Calculated properties

Q: What does r2SCAN+U give for NiCr2O7 (P21)?
A: The net spin moment is 0.00 μ_B/atom.

Task: estimate the r2SCAN+rVV10 result for CaMgF4 (Cmc21).
Answer: net spin moment 0.00 μ_B/atom

Q: What does rSCAN give for MnFe (R-3m)?
A: The net spin moment is 2.32 μ_B/atom.

Task: estimate the r2SCAN+rVV10 result for Hg3SeS2 (Imm2).
Answer: net spin moment 0.00 μ_B/atom

Q: What does DFT-r2SCAN give for Tl$_{2}$RuBr$_{2}$F$_{4}$ (P-1, #2)?
A: The net spin moment is 0.00 μ_B/atom.

Task: estimate the DFT-PBEsol result for MoRu$_{6}$Co$_{3}$ intermetallic (P3m1, #156) ((10-10) biaxial strain, ε = +1%).
Answer: net spin moment 0.38 μ_B/atom

Q: What does r2SCAN+rVV10 give for lanthanum manganese carbide (LaMnC) (P4/nmm, #129)?
A: The net spin moment is 0.58 μ_B/atom.

Task: estimate the r2SCAN+rVV10 result for Rb3ScPu2S6 (C2/m).
Answer: net spin moment 0.00 μ_B/atom

Task: estimate the DFT-r2SCAN result for FeCo$_{2}$Ga intermetallic (Fm-3m, #225) ((001) biaxial strain, ε = +0.8%).
Answer: net spin moment 1.30 μ_B/atom
Experimentally, unstrained FeCo2Ga (Fm-3m) has a saturation moment per atom of 1.26 μB.

Task: estimate the r2SCAN+U result for Ni2Co3O8 (P-1).
Answer: net spin moment 0.00 μ_B/atom

Q: What does BEEF-vdW give for OsCl$_{4}$ (osmium tetrachloride) (Cmmm, #65)?
A: The net spin moment is 0.00 μ_B/atom.

Task: estimate the DFT-r2SCAN result for CdIn$_{2}$GeN$_{4}$ (Pmn2$_{1}$, #31).
Answer: net spin moment 0.00 μ_B/atom

Task: estimate the r2SCAN+rVV10 result for Cs$_{5}$P$_{2}$Br$_{2}$ (Cmce, #64).
Answer: net spin moment 0.11 μ_B/atom

Task: estimate the DFT-PBEsol result for MnPd$_{6}$In intermetallic (P4/mmm, #123).
Answer: net spin moment 0.51 μ_B/atom

Task: estimate the DFT (LDA) result for VTe$_{2}$ (vanadium ditelluride) (P-3m1, #164) (shear strain of +1.2% between the [1-100] and [0001] directions).
Answer: net spin moment 0.00 μ_B/atom

Task: estimate the vdW-DF3-opt2 result for zirconium sulfide (ZrS$_{5}$) (Cmcm, #63).
Answer: net spin moment 0.00 μ_B/atom